Simulation summary

BLYP run on Nb2 Zn1 Zr2 (I4/mmm) finished: electronic density of states near the Fermi level (within about 0.2 eV) = 1.124 states/eV per atom
DFT (PBEsol) run on (0001)-oriented P1 Pt6 Y2 surface (R-3m), film thickness 11.3 Å finished: electronic density of states near the Fermi level (within about 0.2 eV) = 0.230 states/eV per atom
DFT (r2SCAN) run on B1 Mn6 Si2 (P-62m), FM finished: electronic density of states near the Fermi level (within about 0.2 eV) = 0.454 states/eV per atom, spin polarization near the Fermi level = -9.73 %, maximum local spin moment = 3.122 μB
PBEsol+SOC run on Mn2 Pd1 Ti3 (P4/mmm) finished: electronic density of states near the Fermi level (within about 0.2 eV) = 0.462 states/eV per atom
DFT (PBEsol) run on Ni1 Rh1 Y3 (P21/m) finished: electronic density of states near the Fermi level (within about 0.2 eV) = 0.802 states/eV per atom, VRH shear modulus G = 20.60 GPa, E_VRH = 56.56 GPa, Voigt-Reuss-Hill Poisson ratio ν_VRH = 0.372, polycrystalline longitudinal sound velocity = 3.976 km s⁻¹, speed of sound (shear waves, polycrystal) = 1.792 km s⁻¹
DFT (PBEsol) run on Au1 Co1 Rh2 (I-4m2) finished: electronic density of states near the Fermi level (within about 0.2 eV) = 1.741 states/eV per atom, ⟨vF⟩ = 2.244 10⁵ m/s, spin polarization near the Fermi level = -12.12 %, VRH shear modulus G = 95.93 GPa, E_VRH = 251.8 GPa, c11 = 306.4 GPa
DFT (PBEsol) run on Au2 Pd1 Y4 Zn1 (R-3m), [11-20] axis strained uniaxially by -2% finished: electronic density of states near the Fermi level (within about 0.2 eV) = 0.610 states/eV per atom, strain-induced change in total energy = 2.373 meV atom⁻¹, stress along the uniaxial loading direction (positive for tension) = -1.738 GPa
DFT (r2SCAN) run on Co1 Ni1 (Pm-3m) finished: electronic density of states near the Fermi level (within about 0.2 eV) = 1.112 states/eV per atom, ⟨vF⟩ = 3.491 10⁵ m/s, spin polarization near the Fermi level = -73.22 %, maximum local spin moment = 2.016 μB, total energy with respect to the P4/nmm structure = 133.6 meV atom⁻¹ [measured: Co1 Ni1 (alloy, Fm-3m): ordered moment 1.8 μB (for Co, neutron diffuse scattering)]
DFT (PBEsol) run on V7Mn (I4/mmm) finished: electronic density of states near the Fermi level (within about 0.2 eV) = 1.360 states/eV per atom
HSE12s run on (10-10)-oriented Pd5 Sn1 surface (R32), film thickness 6.9 Å (remark: doubtful) finished: electronic density of states near the Fermi level (within about 0.2 eV) = 0.468 states/eV per atom
v2-sregTM run on L12 TiCo3 (Pm-3m) finished: electronic density of states near the Fermi level (within about 0.2 eV) = 0.936 states/eV per atom, ⟨vF⟩ = 2.705 10⁵ m/s, spin polarization near the Fermi level = -84.67 %, maximum local spin moment = 1.134 μB
DFT (r2SCAN) run on NiAs-type ScTe, [11-20] axis strained uniaxially by -0.8% finished: electronic density of states near the Fermi level (within about 0.2 eV) = 0.771 states/eV per atom, strain-induced change in total energy = 0.253 meV atom⁻¹, stress along the uniaxial loading direction (positive for tension) = -0.535 GPa